Calculated properties

OFR2 predicts that MAX-phase Ti2GeC has an isotropic shear modulus of 113 GPa, an isotropic Young's modulus of 277 GPa, an isotropic Poisson's ratio of 0.225, an elastic constant C11 of 303 GPa, an elastic constant C12 of 84.7 GPa and an elastic constant C13 of 106 GPa.
r2SCAN+U gives spinel ZnCr2O4 an isotropic shear modulus of 78.7 GPa, an isotropic Young's modulus of 209 GPa, an isotropic Poisson's ratio of 0.325, an elastic constant C11 of 280 GPa, an elastic constant C12 of 158 GPa and an elastic constant C13 of 158 GPa.
r2SCAN+rVV10 gives Cs (Im-3m) an isotropic shear modulus of 0.730 GPa, an isotropic Young's modulus of 1.95 GPa, an isotropic Poisson's ratio of 0.336, an elastic constant C11 of 2.4 GPa, an elastic constant C12 of 1.8 GPa and an elastic constant C13 of 1.8 GPa. Experimentally, it has a shear modulus of 0.647 GPa (A2 (bcc)), a Young's modulus of 1.7 GPa, a Poisson's ratio of 0.3 (bcc), a C11 of 2.47 GPa (bcc) and a C12 of 2.06 GPa (cubic, single crystal, 78 K).
vdW-DF3-opt2 predicts that W (Im-3m) has an isotropic shear modulus of 154 GPa, an isotropic Young's modulus of 398 GPa, an isotropic Poisson's ratio of 0.292, an elastic constant C11 of 538 GPa, an elastic constant C12 of 208 GPa and an elastic constant C13 of 208 GPa. Measurements on it find a shear modulus of 160 GPa (bcc, polycrystal), a Young's modulus of 411 GPa (isotropic), a Poisson's ratio of 0.28 (polycrystal, 295 K), a C11 of 523.27 GPa (bcc, single crystal, 300 K) and a C12 of 205.8 GPa (single crystal, 293 K, ultrasonic).
RPBE predicts that cubic Laves phase GdAl2 has an isotropic shear modulus of 57.8 GPa, an isotropic Young's modulus of 137 GPa, an isotropic Poisson's ratio of 0.182, an elastic constant C11 of 154 GPa, an elastic constant C12 of 30.3 GPa and an elastic constant C13 of 30.3 GPa. Experiment gives GdAl2 (Fd-3m) a C11 of 169.3 GPa (4 K, measured elastic constants) and a C12 of 34.92 GPa (4 K, measured elastic constants).